r2SCAN+rVV10 with HSE06 band edges run on trigonal InSiTe3 [P-31m, trigonal], Sb_{Te} finished: (1+/0) donor level above the valence band = 0.20 eV, (1+/0) donor level below the conduction band = 0.75 eV, (0/1−) acceptor level above the valence band = 0.31 eV, (0/1−) acceptor level below the conduction band = 0.64 eV
r²SCAN run on cubic potassium hexafluorosilicate [Fm-3m, cubic] finished: shear modulus G = 11.8 GPa, E = 30.5 GPa, Poisson ratio = 0.29, ρ_calc = 2.81 g/cm³, incompressibility K = 24.6 GPa, universal anisotropic index = 0.01; vs experiment: density = 2.66 g/cm³ (cubic)
r2SCAN+rVV10 run on triclinic RbNpH2Cl8 [P-1, triclinic] finished: mean atomic volume = 28.0 Å3/atom
r²SCAN run on rhombohedral BiSb3 [R-3m, rhombohedral] finished: ΔHf = 0.01 eV atom⁻¹
r2SCAN+rVV10 run on tetragonal CuInTe2(103)/tetragonal CuGaTe2(103) interface, coincidence cell 2 (remark: not checked against measurements) finished: band offset VBM(CuInTe2) − VBM(CuGaTe2) = -0.04 eV, band offset CBM(CuInTe2) − CBM(CuGaTe2) = -0.36 eV
r2SCAN shifted to the HSE06 gap + spin-orbit coupling run on monoclinic Na3Bi2ScS6 [C2/m, monoclinic] finished: n(589 nm, E ⊥ ab) = 2.87, index of refraction for a-polarized light (589 nm) = 3.54, refractive index at 589 nm for light polarized along b = 3.55
vdW-DF2 run on orthorhombic Ag2ZnCl4 [Ama2, orthorhombic] (remark: doubtful: it includes the strain energy of another functional's geometry) finished: ΔE relative to the I-4 configuration = 54.28 meV atom⁻¹
r2SCAN shifted to the HSE06 gap run on tetragonal Sr2RhH5 [I4mm, tetragonal] finished: static refractive index n(0) = 2.51, ε_inf = 6.28, refractive index at 589 nm = 2.05, static electronic birefringence = 0.384, Δn at 589 nm = 0.363, direct absorption onset at α = 1 μm⁻¹ = 1.29 eV
r2SCAN+rVV10 run on monoclinic ordered Bi2Te1.5Se1.5 [Cm, monoclinic] finished: vibrational free energy at 50 K = 15 meV atom⁻¹, vibrational free energy at 100 K = 6 meV atom⁻¹, vibrational free energy at 200 K = -26 meV atom⁻¹, vibrational free energy at 298 K = -71 meV atom⁻¹, vibrational free energy at 600 K = -252 meV atom⁻¹, vibrational free energy at 1000 K = -553 meV atom⁻¹
LDA run on hexagonal yttrium indium oxide (YInO3) [P63/mmc, hexagonal] finished: calculated minimum direct band gap = 2.375 eV
HSE06 + spin-orbit coupling run on orthorhombic Cd3Zn2TeSe4 [Imm2, orthorhombic] finished: intrinsic electrical conductivity in the a direction divided by the relaxation time at 900 K = 0.0037 ×10¹⁸ per Ω m s, intrinsic σ/τ along b at 900 K = 0.0023 ×10¹⁸ per Ω m s, undoped electrical conductivity over relaxation time along the c axis at 900 K = 0.0025 ×10¹⁸ per Ω m s
r2SCAN+rVV10 with HSE06 band edges run on Pb(001) deposited on MgO(110) (rock salt structure) finished: n-type barrier height = 3.18 eV
HSE06 run on monoclinic Sr6CuRu2O12 [C2/m, monoclinic] finished: ε_inf = 4.93, index of refraction = 2.22, Δn = 0.128, optical reflectivity at photon energies below Eg = 0.143, electronic dipole polarizability = 39.2 Å³ per formula unit
r²SCAN run on tetragonal Np(P2S6)2 [I41/a, tetragonal] finished: incompressibility = 22 GPa
r2SCAN+rVV10 run on orthorhombic Ba2NdInS5 [Cmc21, orthorhombic] finished: mean atomic volume = 27.2 Å3/atom
GW (G₀W₀@HSE06) run on tetragonal ordered InSb0.5As0.5 [I-42d, tetragonal] finished: calculated smallest valence-to-conduction band separation at the same k-point = 0.33 eV, QP weight at the VBM = 0.75, CBM quasiparticle weight Z = 0.76; vs experiment: InSb0.5As0.5 (alloy, zinc blende, F-43m): band gap = 0.11 eV (film, 5 K, magneto-infrared transmission)
HSE06 run on trigonal Ca3Ag2Sn2As4 [P-3m1, trigonal], (0001) biaxial strain, ε∥ = +1%, ε⊥ = 0 finished: calculated energy gap = 0.00 eV
r2SCAN+rVV10 run on cubic NaBr(100)/cubic InP(100) junction finished: work of interfacial separation = 0.511 J/m2, minimum interfacial distance = 2.94 Å, interface dipole potential step ΔV = -1.03 eV
HSE06 + spin-orbit coupling run on monoclinic ordered Hg0.5Cd0.5Te [Cm, monoclinic] finished: electrical conductivity divided by relaxation time (undoped, third-best conducting axis, 300 K) = 0.00015 ×10¹⁸ per Ω m s, electrical conductivity divided by relaxation time (undoped, third-best conducting axis, 600 K) = 0.034 ×10¹⁸ per Ω m s, electrical conductivity divided by relaxation time (undoped, third-best conducting axis, 900 K) = 0.25 ×10¹⁸ per Ω m s
PBEsol run on tetragonal Pd2CuAu [P4/mmm, tetragonal] finished: ρ_calc = 13.70 g/cm³, mean nearest-neighbor separation = 2.634 Å, lattice parameter a = 2.791 Å, c-axis lattice parameter = 7.366 Å, mean distance d_avg of the 12 nearest atoms from the Cu site = 2.652 Å
r2SCAN+rVV10 run on hexagonal WS2(0001)/trigonal SrZn2P2(0001) junction finished: work of interfacial separation = 0.390 J/m2, minimum interfacial distance = 2.97 Å, interface dipole potential step ΔV = -0.324 eV
r²SCAN run on orthorhombic holmium oxyfluoride (HoOF) [Pnma, orthorhombic], (100) face finished: surface energy σ = 1.00 J/m2
r²SCAN run on NiPtAs2 [P-3m1] finished: wavenumber of the lowest-lying optical phonon at the Brillouin zone centre (negative if imaginary) = 59.19 cm^-1
SOGGA run on monoclinic Sr3CuRuO6 [C2/c, monoclinic] finished: DOS within ~0.4 eV of EF = 0.398 states/eV per atom, degree of spin polarisation around EF = -20.01 %, largest local magnetic moment (spin contribution) = 1.462 μB
r2SCAN+rVV10 run on Pnma Cr3C(010) on P3121 Se(10-10) (remark: this method failed a lab check: work of separation) finished: work of interfacial separation = 4.54 J/m2
r2SCAN+U run on triclinic cobalt(III) sulfate (Co2(SO4)3) [P-1, triclinic] finished: ⟨q_Bader⟩(Co) = 1.91 e, ⟨q_Bader⟩(S) = 4.13 e, ⟨q_Bader⟩(O) = -1.35 e
r²SCAN run on Ba3Pd4Zn2 [C2/m] finished: ΔHf = -0.55 eV atom⁻¹
r2SCAN+rVV10 run on Y6As2Te3Se [C2/m] finished: width of the hyperbolic region = 0.47 eV, average imaginary part of the interband relative permittivity (800–2500 nm) = 11
r2SCAN shifted to the HSE06 gap run on monoclinic Y2Ag2Se3S [Cm, monoclinic] finished: principal refractive index at 589 nm (axis nearly normal to the ab plane) = 2.95, refractive index for 589 nm light polarised at an angle of 5° to the a-axis = 2.99, refractive index at 589 nm for light polarized along b = 3.02
Boltzmann equation in r2SCAN run on α-yttrium disilicate finished: Wigner coherence term as a fraction of the total lattice thermal conductivity at 300 K (r2SCAN, Boltzmann transport) = 27.30 %, r2SCAN Boltzmann-equation mean phonon linewidth relative to frequency at 300 K = 2.16 %
r²SCAN run on rhombohedral La2Ni15Ag2 [R-3m, rhombohedral] finished: main component Vzz of the EFG tensor at La = 6.41 ×10²¹ V/m², quadrupole asymmetry parameter for lanthanum = 0.00, La quadrupolar coupling magnitude = 31.9 MHz, frequency of the uppermost La NQR line = 6.84 MHz, main component Vzz of the EFG tensor at Ag = 8.73 ×10²¹ V/m², quadrupole asymmetry parameter for silver = 0.00
r2SCAN+rVV10 shifted to the HSE06 gap run on monoclinic Tl2PbHgCl4 [C2/m, monoclinic] finished: static refractive index n(0) = 2.29, ε_inf = 5.22, refractive index at 589 nm = 2.43, static electronic birefringence = 0.164, Δn at 589 nm = 0.224, direct absorption onset at α = 1 μm⁻¹ = 3.09 eV